Computed values

Calculations on the (110) surface of Sr3SnO4 (space group I-43m) with DFT-r2SCAN yield a surface energy γ of 0.8 J m⁻².

With DFT (LDA), we obtain for rhombohedral Zr2CSb (space group No. 166) a D(E) averaged from about 0.2 eV below to about 0.2 eV above E_F of 0.570 states/eV per atom and an average electron speed at the Fermi level of 5.174 10⁵ m/s.

With DFT-r2SCAN, we obtain for the (101) surface of orthorhombic ErRh3Si2 (space group No. 74) (Rh-terminated, with 2 Si beneath and, on the other side, terminated by 2 Si, with ErRh2 beneath) an averaged surface energy E_surf of 1.92 J m⁻² and an average tensile surface stress (τ_11 + τ_22)/2 of 1.7 N/m.

With r2SCAN+U, we obtain for SrCoRuO6 (space group P312) a rate of change of the band gap with pressure of -5.5 meV/GPa, a theoretical volumetric deformation potential of the energy gap of 0.53 eV, a theoretical volume deformation potential of the minimum direct band gap of 0.27 eV, a d ln M/d ln V of 0.21 and an incompressibility K of 96.5 GPa.

With DFT-r2SCAN, we obtain for trigonal ScMg2Zn3 (space group No. 164) a rigidity modulus of 37.9 GPa, an E of 95.6 GPa, a Poisson ratio of 0.26, a density of 4.59 g/cm3, an incompressibility K of 66.9 GPa and a Ranganathan–Ostoja-Starzewski anisotropy index of 2.5.

Calculations on orthorhombic KCuZrTe3 (space group No. 63) with DFT-HSE06 yield a theoretical smallest direct band-gap energy E_g,dir of 0.22 eV.

Calculations on monoclinic La8CoRu2 (space group No. 12) with DFT-r2SCAN yield a shortest La–Co bond length of 2.59 Å and a shortest La–Ru bond length of 2.60 Å.

With EAM (force field), we obtain for rhombohedral CoCuAl4 (space group No. 166) (remark: without LO-TO splitting) a maximum zone-center phonon frequency (no LO-TO splitting) of 266 cm⁻¹.

Calculations on hexagonal TiMn2 (space group No. 194) with DFT-r2SCAN yield a heat of formation of -0.1 eV atom⁻¹. In the lab, TiMn2 (P63/mmc) shows a formation enthalpy of -86.75 kJ/mol (298 K, drop calorimetry).

Calculations on trigonal LaCuZnP2 (space group No. 156) with DFT-r2SCAN yield an energy above the hull (EAH) of 0.0 meV atom⁻¹, a cohesive energy of 4.13 eV atom⁻¹ and a density of 5.66 g/cm3.

Calculations on tetragonal XeF2 (space group No. 139) with r2SCAN+rVV10 yield a heat of formation of -0.7 eV atom⁻¹. When it is measured, the formation enthalpy is -163 kJ/mol (solid, 298 K).

Calculations on tetragonal Al5P2As3 (space group No. 119) (at 4 GPa) with DFT-PBEsol yield a median photon energy of the optical transitions of 4.592 eV.

Calculations on tetragonal Sc2Ir4GaAl (space group No. 123) with DFT-r2SCAN yield a N(E_F) with SOC of 0.08 per eV per atom.

With r2SCAN+rVV10, we obtain for F-43m HoNiSb(110) on Fd-3m Ge(110), fit 2 a work of separation per unit area of 1.80 J m⁻², a minimum distance across the interface d_min of 2.34 Å and an interface dipole (ID) of -0.990 eV.

With DFT-r2SCAN, we obtain for orthorhombic YAlO3 (space group No. 62) (remark: of the electrons alone, at long wavelengths) an optical anisotropy Δn of 0.0309. In experiments on it, the size of the birefringence is 0.017 (single crystal, at 589 nm).

Calculations on conduction electrons in tetragonal TaMoN (space group No. 129) with r2SCAN with spin–orbit coupling (remark: The undoped crystal's own electrons and holes change the coefficient by 10 μV/K or more up to 10²¹ per cm³ at 300 K, up to 10²¹ at 600 K and up to 10²¹ at 900 K, and the second set's often at heavier doping and lower temperature too. Those values, of which some even have their sign reversed, hang on the overlap, and on giving electrons and holes the same relaxation time. r2SCAN can close a real gap. HSE06 gives these bands no gap) yield a Seebeck coefficient S at T = 600 K and doping concentration 1e+18 cm⁻³ of 4 μV/K, a Seebeck coefficient S at T = 600 K and doping concentration 1e+19 cm⁻³ of 4 μV/K, a Seebeck coefficient S at T = 600 K and doping concentration 1e+20 cm⁻³ of 5 μV/K and a Seebeck coefficient S at T = 600 K and doping concentration 1e+21 cm⁻³ of 8 μV/K.